DFT results

Calculations on a neutral vacancy on the As sublattice (site 2 of 2) in YScAs2O8 (space group No. 119) (36-atom supercell) with DD-RSH-CAM (remark: doubtful) yield a calculated widest gap near the Fermi level of 2.487 eV.
Calculations on InS (space group R3m) (carriers: electrons) with PBEsol, with HSE06's band energies yield an electron mobility from full matrix elements, along the best axis of 930 cm²/(V s), an electron mobility in the basal plane of 690 cm²/(V s), an electron mobility along c, where the crystal is tetragonal, trigonal or hexagonal of 930 cm²/(V s), a weighted electron mobility, the mobility times the density-of-states mass to the power 3/2 of 59 cm²/(V s), a momentum relaxation time of electrons of 84 fs and a size of the Seebeck coefficient with 10¹⁸ electrons per cm³, by that model of 230 μV/K.
With r2SCAN+rVV10, we obtain for RbK2TlI4 (space group No. 10) a rms displacement at 298 K (Rb, a) of 0.192 Å, a rms displacement at 298 K (Rb, b) of 0.180 Å, a rms displacement at 298 K (Rb, c) of 0.183 Å, a rms displacement at 298 K (K, a) of 0.190 Å, a rms displacement at 298 K (K, b) of 0.181 Å and a rms displacement at 298 K (K, c) of 0.193 Å.
Calculations on Ga2GeS (space group I-42d) with r2SCAN+rVV10 yield a density of 4.65 g/cm³, an energy above competing phases of 15 meV/atom and a cohesive energy of 3.67 eV/atom.
Calculations on a Cu interstitial in 2H-copper indium oxide (space group No. 194) (in the growth regime where the defect forms most readily) with r2SCAN with HSE06 band edges yield a formation energy with Fermi level in mid gap of 1.52 eV.
With DFT-r2SCAN, we obtain for ScZr3Sb2 (space group No. 107) a permittivity at 633 nm (ε1) of -2.3 and a permittivity at 633 nm (ε2) of 17.
Calculations on Na3AuC4N4 (space group No. 161) with DFT-r2SCAN yield a lowest optical phonon at the zone centre (negative if imaginary) of 26.94 cm⁻¹, a mean electronic relative permittivity of 2.740, a long-wavelength refractive index (mean over directions) of 1.655 and a birefringence (extraordinary less ordinary index) of -0.054.
With revPBE, we obtain for H4B2O4 (space group P21/c) (remark: it relaxed far from the starting structure) a volume of 15.6 Å³ per atom. When it is measured, the volume is 8.98 Å³/atom (273 K, diffraction).